DFT results

NiB in Pnma
functional: SevenNet-0 (machine-learned potential)
volume: 8 Å³/atom
measured: NiB (Cmcm): volume = 8.02 Å³/atom (diffraction)

PdTe0.25Bi0.75 in P63/mmc, random alloy
functional: r2SCAN
volume: 22 Å³/atom

LiMg4RhF12 in I41md
functional: r2SCAN
volume: 11 Å³/atom

Mg3NiO4 in Cmmm
functional: r2SCANh
volume: 9 Å³/atom

GdMg in P4/mmm
functional: r2SCAN
volume: 28 Å³/atom
measured: GdMg (Pm-3m): volume = 27.96 Å³/atom (diffraction)

C8H8Br2CoN4 in I4122
functional: r2SCAN+rVV10
volume: 12 Å³/atom
measured: volume = 12.41 Å³/atom (293 K, diffraction)

AgSbF6 (silver hexafluoroantimonate(V)) in R-3
functional: r2SCAN
volume: 16 Å³/atom
measured: AgSbF6 (Ia-3): volume = 14.93 Å³/atom (diffraction)

FeTi2NbO8 in C2/m
functional: r2SCAN+U
volume: 11 Å³/atom

HgBe3S2Se2 in Cmm2
functional: PBEsol
volume: 18 Å³/atom

CsRb2MnO4 in I-4
functional: HSE06
volume: 23 Å³/atom

YCu3Rh4O12 in Im-3
functional: r2SCAN+U
volume: 10 Å³/atom

LiTaO3 in Pm-3m
functional: PBEsol
volume: 12 Å³/atom
measured: LiTaO3 (R3c): volume = 10.57 Å³/atom (293 K, diffraction)

Nb4CN in C2/m
functional: PBEsol
volume: 14 Å³/atom

Al31NbO48 in R3
functional: r2SCAN
volume: 9 Å³/atom

ScSbTi4O11 in Cm
functional: SevenNet-0+D3(BJ) (machine-learned potential)
volume: 12 Å³/atom

NiPdNbTe3 in P21/m
functional: r2SCAN+rVV10
volume: 24 Å³/atom